Simulation summary

According to DFT-r2SCAN, tetragonal Y4Rh2Pd (I-42d) has a mean Bader charge (Y) of 1.56 e, a mean Bader charge (Rh) of -2.18 e and a mean Bader charge (Pd) of -1.87 e. According to DFT-r2SCAN, orthorhombic ordered Ta1.5Nb1.5B2 (Amm2) has a unscreened plasma energy of free electrons of 4.70 eV, a least unscreened plasma energy over polarisations of 4.28 eV, a lowest plasmon of 23.10 eV, a sunlight absorbed by an opaque piece of 42 %, a daylight through a 10 nm film of 21 % and a width of hyperbolic range of 0.00 eV. According to DFT-r2SCAN, In3AlSe6 (R3) (+0.75% biaxial strain in the (0001) plane) has a lattice constant a of 6.851 Å, a lattice constant c of 18.18 Å, a density of 5.697 g/cm³, a mean distance to the nearest neighbour of 2.624 Å, a shortest distance from Al to its first shell of neighbours of 2.566 Å and a longest distance from Al to its first shell of neighbours of 2.625 Å. At the DFT-PBEsol level, tetragonal V5Sb4 (I4/m) shows a volume of 17.9 Å³ per atom. At the DFT-r2SCAN level, orthorhombic Co7Ni5 (Pmm2) shows a magnetisation of 1.49 T and a spin polarisation at Fermi level of -72 %. At the r2SCAN+rVV10 shifted to the HSE06 gap level, trigonal RbSrYCl6 (P-31c) shows a refractive index at long wavelengths of 1.61, an electronic permittivity of 2.59, a refractive index at 589 nm of 1.63, a birefringence at long wavelengths of 0.016, a birefringence at 589 nm of 0.017 and a Abbe number of 45. According to r2SCAN+rVV10, trigonal ThSnI6 (P-31c) has a bulk over shear modulus of 2.08, a longitudinal sound speed of 2.42 km/s, a transverse sound speed of 1.31 km/s, a mean sound speed of 1.46 km/s, a Debye temperature of 124 K and a minimum lattice thermal conductivity of 0.23 W/(m K). According to Boltzmann equation in r2SCAN, orthorhombic ErWB4 (Pbam) (remark: without scattering by electrons; metallic, and in good metals electrons carry most of the heat; the lattice part leaves out scattering by electrons, so may be too high) has a ratio of the best direction's lattice thermal conductivity to the worst's at 300 K by the Boltzmann equation in r2SCAN of 1.62, a lattice thermal conductivity in its worst direction at 300 K by the Boltzmann equation in r2SCAN of 27.82 W/(m K) and a mean lattice thermal conductivity in r2SCAN at 300 K of 36.7 W/(m K). At the DFT-r2SCAN level, Ir3Au2 (R-3m) shows a formation energy of 0.30 eV per atom. At the PET-OMat-S (machine-learned potential) level, an atomically thin sheet of CrOCl (-1% uniaxial strain in its plane, at right angles to a shortest lattice vector) shows an energy relative to the unstrained cell of 1.075 meV/atom and a uniaxial stress, positive in tension of -1.655 N/m. According to DFT-HSE06, MgCd4Te5 (I-4m2) has a calculated band gap of 1.79 eV. According to r2SCAN+U+rVV10, monoclinic TlCoVCl6 (C2) has a net magnetic moment of 0.00 μB per atom. At the DFT-r2SCAN level, monoclinic Ag2IrO5 (C2/c) shows a resistivity times mean free path along worst axis of 107 ×10⁻¹⁶ Ω m². According to DFT-r2SCAN, monoclinic Sr2Ni5Ge4 (C2/m) has a colour CIELAB (L*) of 76, a colour CIELAB (a*) of -2, a colour CIELAB (b*) of 13 and a colour CIELAB (C*) of 13. According to DFT-r2SCAN, SrNi12B6 (R-3m) has an interband ε2 (3 eV) of 9.8 and an interband ε2 (5 eV) of 6.9. At the DFT-r2SCAN level, tetragonal Mg4In2N (I41/amd) shows a formation energy of -0.40 eV per atom. According to DFT-r2SCAN, orthorhombic BaErCuS3 (Cmcm) (at 300 K) has a lattice thermal conductivity (a) of 4.2 W/(m K), a lattice thermal conductivity (b) of 1.9 W/(m K) and a lattice thermal conductivity (c) of 2.5 W/(m K). At the DFT-r2SCAN level, orthorhombic CdTi2O5 (Cmcm) shows a formation energy of -2.79 eV per atom. At the DFT-r2SCAN level, rutile MgF2 (P42/mnm) shows a volume of 10.7 Å³ per atom. Experimentally, MgF2 (P42/mnm) has a volume of 10.87 Å³/atom (diffraction). At the MACE-MPA-0 (machine-learned potential) level, trigonal Pd2AuGaSn (P3m1) shows a formation energy of -0.35 eV per atom. According to DFT-PBEsol, La2O3 (Pbcn) has a lowest optical phonon at the zone centre (negative if imaginary) of 63.79 cm⁻¹, a mean electronic relative permittivity of 4.703 and a long-wavelength refractive index (mean over directions) of 2.169. Measurements on La2O3 (P-3m1) find an electronic permittivity of 4 (from refractive index squared) and a refractive index of 2. According to DFT-r2SCAN, tetragonal Sr2Pd3ZnGe4 (P-4m2) has a nearest neighbours (Pd–Ge) of 2.54 Å, a nearest neighbours (Zn–Ge) of 2.58 Å and a nearest neighbours (Sr–Ge) of 3.33 Å. According to r2SCAN+U, orthorhombic RaMnO2Br (Cmcm) has an electron mass (along c) of 0.93 m_e and an electron mass (along a) of 5.4 m_e. According to r2SCAN+rVV10, orthorhombic AuClF2 (Pnna) has a mean electron effective mass of 2.60 electron masses. At the DFT-r2SCAN level, rhombohedral PtSe (R3m) shows a lowest optical phonon at the zone centre (negative if imaginary) of 78.89 cm⁻¹. According to r2SCAN+D3(BJ), La4AsPBr4 (C2/m) has a lowest optical phonon at the zone centre (negative if imaginary) of 66.81 cm⁻¹. According to r2SCAN with the gap of HSE06, with independent particles, tetragonal KAg2PS4 (I-42m) (gap: HSE06, wavelength: 193, period: 100, width: 30, height: 150) has a film's refractive index n at 193 nm of 2.18 and a film's extinction coefficient k at 193 nm of 1.50. At the r2SCAN+U level, triclinic TlNiF6 (P-1) shows an effective density of valence states at 300 K of 4.5e+19 per cm³, a distance to the next valence band of its spin of 0.95 eV and a distance to the valence top of the other spin of 0.76 eV. According to GW (G₀W₀@r2SCAN), trigonal HfTiSn2C4 (P3m1) (-3% biaxial strain in the (11-20) plane) has a calculated smallest direct gap of 1.791 eV. At the DFT-r2SCAN level, tetragonal ZrIrGa5 (P4/mmm) shows a states at Fermi level with spin-orbit coupling of 0.35 per eV per atom. At the r2SCAN+SOC level, monoclinic VSbTe4 (C2/m) shows a magnetic anisotropy constant of 1.73 MJ/m³, a magnetic anisotropy energy of 1.9 meV per magnetic atom and a spin magnetisation of 0.10 T. According to PBEsol+DMFT, tetragonal Ti6Fe2Co3Ir (I4mm) (-4.5% biaxial strain in the (110) plane) has a calculated band gap of 0.00 eV.